Simulation summary

* Rb2SeCl4IBr (I4mm), +2.4% biaxial strain in the (110) plane: DFT-HSE06 calculated minimum vertical band gap 2.874 eV
* AgIn₅S₈ (No. 111): M05-2X calculated minimum vertical band gap 4.118 eV
* LaInO3 (P63/mmc), -2% uniaxial strain along [11-20]: vdW-DF3-opt1 calculated minimum vertical band gap 2.401 eV
* As₃Ga₂In₃P₂ (No. 8): HLE17 calculated minimum vertical band gap 0.446 eV
* Rb2ZnGeSe4 (P4/nbm): DFT-HSE06 calculated minimum vertical band gap 2.506 eV
* trigonal lithium niobate: DFT-r2SCAN calculated minimum vertical band gap 3.871 eV [observed: smallest direct gap = 4.12 eV (optical absorption)]
* InN₆Sc₃Y₂ (No. 47): DFT-HSE06 calculated minimum vertical band gap 1.519 eV
* MgY2SiO6 (I4/m), on the lattice of MgLa2SiO6: DFT-HSE06 calculated minimum vertical band gap 5.224 eV
* Al₅In₂P₅Sb₂ (No. 160), in the unit cell of In₂Al₅P₅As₂: DFT-r2SCAN calculated minimum vertical band gap 0.860 eV
* Pb₃SeSnTe₃ (No. 160): TASK calculated minimum vertical band gap 1.238 eV
* Ag4HfTe3S (Cm): DFT-HSE06 calculated minimum vertical band gap 2.396 eV
* Bi2Si2O7 (C2/m), at 6 GPa: optB88-vdW calculated minimum vertical band gap 2.567 eV